| compound | symmetry | system | functional | remark | result | experimental value |
|---|---|---|---|---|---|---|
| Hg2PaF6 | #162 | - | DFT-r2SCAN | - | T_lum (film thickness 10 nm) 96 %; spectral width of the indefinite-permittivity range 1.33 eV; average interband ε₂ between 800 and 2500 nm 0.00 | - |
| YNi4Al | #65 | - | DFT-r2SCAN | - | CIELAB lightness L* 82; a* coordinate in CIELAB color space -1; CIE 1976 b* coordinate 6; chroma C* 6 | - |
| In2AsP | P-4m2 | holes | HSE06 + SOC | - | largest ratio of power factor to scattering time at 300 K with a thermopower of at least 100 μV/K in magnitude 6.8 ×10¹⁰ W/(m K² s); largest ratio of power factor to scattering time at 600 K with a thermopower of at least 100 μV/K in magnitude 30 ×10¹⁰ W/(m K² s) | - |
| AlI3 | P21/c | - | r2SCAN+rVV10 | - | EFG Vzz (Al) -2.91 ×10²¹ V/m²; EFG asymmetry (Al) 0.63; magnitude of the Al quadrupole coupling constant 10.3 MHz; max. NQR freq. (Al) 2.90 MHz | - |
| C10H6Br2 | #62 | - | r2SCAN+rVV10 | - | volume 12.2 Å^3/atom | - |
| LaGaTeO6(10-12) surface | #163 | terminated by 2 O, with 2 O and GaTe beneath, from the bulk band edges | DFT-HSE06 | - | valence band maximum below the vacuum level 8.42 eV | - |
| In2NbBr4Cl2 | C2/m | - | r2SCAN+rVV10 | - | hull distance 60 meV/atom; energy of cohesion 3.37 eV per atom; theoretical density 4.52 g/cc | - |
| a-SiS (atomic ratio Si:S = 29:71) | - | - | r2SCAN+rVV10 | a learned potential made the glass | mass per unit volume 1.78 g/cc | - |
| HfSnPt2S8 | #10 | ε_biax = +2% in the (001) plane | TM | - | electronic density of states near the Fermi level (within about 0.4 eV) 0.200 states/eV per atom | - |
| C9H10BrNO4S | #2 | - | r2SCAN+rVV10 | - | volume 10.4 Å^3/atom | - |
| MgCdZn2S4(1 0 2) surface | #121 | - | DFT-r2SCAN | - | valence band maximum below the vacuum level 6.42 eV | - |
| PtInF7 | #14 | - | DFT-HSE06 | - | calculated smallest direct gap 3.81 eV; calculated band gap including spin-orbit coupling 3.66 eV; calculated SOC-corrected minimum direct gap 3.66 eV | - |
| NiRhCu4 | P4/mmm | - | DFT-r2SCAN | - | average net Bader charge per Ni atom -0.05 e; average net Bader charge per Rh atom -0.20 e; average net Bader charge per Cu atom 0.06 e | - |
| MgFe2O4 | #74 | - | DFT-r2SCAN | - | isotropic modulus of rigidity 83.3 GPa; polycrystalline Young's modulus E 217 GPa; isotropic transverse contraction ratio 0.303 | MgFe2O4 (alloy, Fd-3m): shear modulus = 80.1 GPa (ultrasonics at 300 MPa) |
| K2ReH9 | #189 | hole carriers | HSE06 + SOC | The holes are so heavy that they may hop rather than move in bands, which the calculation assumes | thermoelectric power (TEP) at 600 K with doping of 1e+18 per cubic centimetre 764 μV/K; thermoelectric power (TEP) at 600 K with doping of 1e+19 per cubic centimetre 565 μV/K; thermoelectric power (TEP) at 600 K with doping of 1e+20 per cubic centimetre 367 μV/K; thermoelectric power (TEP) at 600 K with doping of 1e+21 per cubic centimetre 168 μV/K | - |
| Sr3FeTa2O9 | #12 | - | r2SCAN+U | - | hull distance 5 meV/atom; theoretical density 6.98 g/cc; SOC-corrected formation energy -3.161 eV per atom | - |